First-principles data

compound & symmetry & case & theory & result & experimental value \\
\hline
corundum-type Ti$_{2}$O$_{3}$ & R$\bar{3}$c, rhombohedral & - & PBEsol & lattice parameter along the a axis 5.042 Å; cell length c 13.859 Å & a = 5.148, c = 13.63 Å (corundum type) \\
tetragonal OsNaCsO$_{4}$ & I$\bar{4}$, tetragonal & -1% uniaxial strain along [001] & HSE06 & lattice parameter along the a axis 6.460 Å; cell length c 8.035 Å; ρ 4.062 g/cm^3; avg. NN distance r$_{NN}$ 2.063 Å; distance from oxygen to the closest atom in its first coordination shell 1.779 Å; maximum first-shell bond length around oxygen 1.779 Å & - \\
Al & - & - & PBE & lattice parameter along the a axis 4.040 Å & a = 4.02 Å (fcc) \\
triclinic ordered In$_{2}$STe$_{1.5}$Se$_{0.5}$ & P1, triclinic & +1% biaxial strain in the (010) plane & HSE06 & lattice parameter along the a axis 7.336 Å; b 7.362 Å; cell length c 7.547 Å; ρ 4.863 g/cm^3; avg. NN distance r$_{NN}$ 2.556 Å; distance from tellurium to the closest atom in its first coordination shell 2.808 Å & - \\
tetragonal Al$_{5}$NiRu$_{5}$Nb & I$\bar{4}$m2, tetragonal & - & r2SCAN & lattice parameter along the a axis 4.244 Å; cell length c 17.97 Å; ρ 8.125 g/cm^3; avg. NN distance r$_{NN}$ 2.576 Å & - \\
monoclinic PtLa$_{4}$SeS$_{2}$ & P2/m, monoclinic & - & r2SCAN & lattice parameter along the a axis 7.402 Å; b 4.174 Å; cell length c 7.457 Å & - \\
orthorhombic CdAlLa$_{2}$ & Cmmm, orthorhombic & - & r2SCAN & lattice parameter along the a axis 5.379 Å; b 5.381 Å; cell length c 8.016 Å; ρ 5.971 g/cm^3; avg. NN distance r$_{NN}$ 3.324 Å; average distance between Cd and its 14 nearest neighbours 3.613 Å & - \\
CaRh2GaGe & P4/nmm & - & r2SCAN & lattice parameter along the a axis 4.169 Å; cell length c 10.25 Å; ρ 7.235 g/cm^3; avg. NN distance r$_{NN}$ 2.605 Å; min. internuclear distance 2.442 Å & - \\
tetragonal Na$_{3}$PS$_{4}$ & - & - & BEEF-vdW & lattice parameter along the a axis 6.991 Å; cell length c 7.163 Å & a = 6.952, c = 7.076 Å (tetragonal, diffraction) \\
cubic Bi$_{2}$Ge$_{2}$O$_{7}$ & Fd$\bar{3}$m, cubic & - & HSE06 & lattice parameter along the a axis 10.14 Å; ρ 8.609 g/cm^3; avg. NN distance r$_{NN}$ 2.003 Å; distance from oxygen to the closest atom in its first coordination shell 1.932 Å; maximum first-shell bond length around oxygen 2.195 Å & - \\
tetragonal RuTi$_{2}$Si$_{2}$ & P4/mbm, tetragonal & - & r2SCAN & lattice parameter along the a axis 6.157 Å; cell length c 3.835 Å; ρ 5.780 g/cm^3; avg. NN distance r$_{NN}$ 2.454 Å; distance from titanium to the closest atom in its first coordination shell 2.559 Å; maximum first-shell bond length around titanium 3.237 Å & - \\
tetragonal AlNi$_{2}$Ti & I4/mmm, tetragonal & - & r2SCAN & lattice parameter along the a axis 4.130 Å; cell length c 5.859 Å; ρ 6.388 g/cm^3; avg. NN distance r$_{NN}$ 2.531 Å; average distance between Ti and its 8 nearest neighbours 2.532 Å & AlNi2Ti (DO3, Fm-3m): density = 6.38 g/cm³ \\
rhombohedral TiBi$_{2}$SrO$_{6}$ & R3, rhombohedral & antimony replacing bismuth ($\mathrm{Sb_{Bi}}$) (6-fold site), 1 in 6 & HSE06 & lattice parameter along the a axis 5.845 Å; cell length c 14.97 Å; average distance from the dopant site to its 6 nearest neighbors 2.350 Å; relative change in volume per atom -2.073 % & - \\
orthorhombic Sn$_{2}$CuAg$_{5}$ & Fmm2, orthorhombic & - & r2SCAN & lattice parameter along the a axis 9.437 Å; b 12.01 Å; cell length c 10.22 Å & - \\
monoclinic Li$_{2}$SO$_{4}$·H$_{2}$O & P2$_{1}$, monoclinic & - & B3LYP & lattice parameter along the a axis 5.518 Å; b 4.904 Å; cell length c 8.241 Å; β angle 107.59 degrees & a = 5.455, b = 4.869, c = 8.176 Å (diffraction, on the paper's own axes) \\
orthorhombic PdS$_{2}$ & - & - & PBE+D3 & lattice parameter along the a axis 5.520 Å; b 5.584 Å; cell length c 7.097 Å & a = 5.46, b = 5.541, c = 7.531 Å (powder, on the paper's own axes) \\
Ti3WMo2B4 & Amm2 & - & r2SCAN & lattice parameter along the a axis 3.158 Å; b 8.447 Å; cell length c 8.468 Å & - \\
hexagonal CuSc$_{3}$SiS$_{7}$ & P6$_{3}$, hexagonal & - & r2SCAN & lattice parameter along the a axis 9.366 Å; cell length c 5.791 Å; ρ 3.404 g/cm^3; avg. NN distance r$_{NN}$ 2.249 Å; distance from copper to the closest atom in its first coordination shell 2.176 Å; maximum first-shell bond length around copper 2.176 Å & - \\
monoclinic ZnCu$_{2}$SiS$_{2}$Se$_{2}$ & C2, monoclinic & nickel replacing copper ($\mathrm{Ni_{Cu}}$), 1 in 8 & PBEsol & lattice parameter along the a axis 11.90 Å; b 5.320 Å; cell length c 5.337 Å; average distance from the dopant site to its 4 nearest neighbors 2.262 Å; relative change in volume per atom -0.511 % & - \\
rhombohedral AlZnSbTe & R3m, rhombohedral & +2% uniaxial strain along [1-100] & r2SCAN & lattice parameter along the a axis 4.407 Å; cell length c 21.20 Å; ρ 4.837 g/cm^3; avg. NN distance r$_{NN}$ 2.642 Å; distance from antimony to the closest atom in its first coordination shell 2.617 Å; maximum first-shell bond length around antimony 2.677 Å & - \\
cubic SnCoMn$_{2}$ & F$\bar{4}$3m, cubic & at 15 GPa & r2SCAN & lattice parameter along the a axis 6.007 Å; ρ 8.810 g/cm^3; avg. NN distance r$_{NN}$ 2.601 Å; distance from tin to the closest atom in its first coordination shell 2.601 Å; maximum first-shell bond length around tin 2.601 Å; ΔV/V -9.373 % & SnCoMn2 (F-43m) at ambient pressure: a = 6.059 Å (polycrystal, powder XRD) \\
hexagonal CuCo$_{3}$LaC & P6/mmm, hexagonal & nitrogen replacing carbon ($\mathrm{N_{C}}$), 1 in 6 & r2SCAN & lattice parameter along the a axis 5.093 Å; cell length c 6.683 Å; average distance from the dopant site to its 6 nearest neighbors 1.946 Å; relative change in volume per atom -0.152 % & - \\
monoclinic C$_{7}$H$_{4}$BrNO & P2$_{1}$, monoclinic & at 4 GPa & HSE06+D3 & lattice parameter along the a axis 3.530 Å; b 9.103 Å; cell length c 8.565 Å; ρ 2.404 g/cm^3; avg. NN distance r$_{NN}$ 1.227 Å; distance from carbon to the closest atom in its first coordination shell 1.076 Å & C7H4BrNO (P21): a = 3.826, b = 9.615, c = 8.996 Å (single crystal, 100 K, single-crystal diffraction, on the paper's own axes) \\
ordered Sb$_{2}$S$_{0.5}$Te$_{2.5}$ & - & isolated sheet & PBEsol & lattice parameter along the a axis 4.176 Å; b 7.223 Å; thickness d from the bottommost to the topmost atom 7.450 Å & - \\